Values from experiment

- TiPd2 (MoSi2 type, I4/mmm, 6 atoms per cell): volume of the conventional unit cell (experimental) 89.02 Å³
- GdIn3 (AuCu3 type, Pm-3m, 4 atoms per cell, X-ray diffraction): volume of the conventional unit cell (experimental) 97.99 Å³
- MnSbPt (F-43m, Z = 4, diffraction): volume of the conventional unit cell (experimental) 239.5 Å³
- CrBe2 (C14, P63/mmc, 12 atoms per cell): volume of the conventional unit cell (experimental) 109.4 Å³
- H5C5BrNCl (Pca21, Z = 4, 297 K, diffraction): volume of the conventional unit cell (experimental) 670.5 Å³
- InP (F-43m, Z = 4, 300 K): volume of the conventional unit cell (experimental) 202.3 Å³
- FeSiP3O11 (R-3c, hexagonal axes, 192 atoms per cell, diffraction): volume of the conventional unit cell (experimental) 2324 Å³
- TaTe2Br6 (P-1, Z = 2, diffraction): volume of the conventional unit cell (experimental) 589.9 Å³
- C10H6CuN4NiS4 (P42/mmc, 52 atoms per cell, 298 K, diffraction): volume of the conventional unit cell (experimental) 751.6 Å³
- C3H7O2N (P212121, 52 atoms per cell, 60 K, diffraction): volume of the conventional unit cell (experimental) 423.3 Å³
- DyOOH (tetragonal, P-421m, Z = 4): volume of the conventional unit cell (experimental) 169.1 Å³
- GaAs (F-43m, 8 atoms per cell, 300 K): volume of the conventional unit cell (experimental) 180.7 Å³
- Sr2CuO3 (Immm, Z = 2, diffraction): volume of the conventional unit cell (experimental) 174.4 Å³
- DySi2Ni10 (P4/nmm, Z = 2, diffraction): volume of the conventional unit cell (experimental) 312 Å³
- AlPO4 (P3121, 18 atoms per cell, diffraction): volume of the conventional unit cell (experimental) 232 Å³
- C7H12Cl6N6O6 (C2, 74 atoms per cell, 295 K, diffraction): volume of the conventional unit cell (experimental) 910.4 Å³